According to r2SCAN+rVV10, triclinic BaAu2GeSe3S (space group P1) (remark: without LO-TO splitting) has a top zone-centre optical mode of 357 1/cm.
According to SevenNet-0 (machine-learned potential), rhombohedral InGa4Al2As7 (space group R3m) (remark: without LO-TO splitting) has a top zone-centre optical mode of 297 1/cm.
According to r2SCAN+rVV10, ottemannite Sn2S3 (space group Pnma) (-0.5% biaxial strain parallel to (001)) (remark: without LO-TO splitting) has a top zone-centre optical mode of 324 1/cm.
According to DFT (PBEsol), heazlewoodite (Ni3S2) (remark: without LO-TO splitting) has a top zone-centre optical mode of 369 1/cm. Experiment gives it a highest zone-centre phonon of 351 cm⁻¹ (Raman).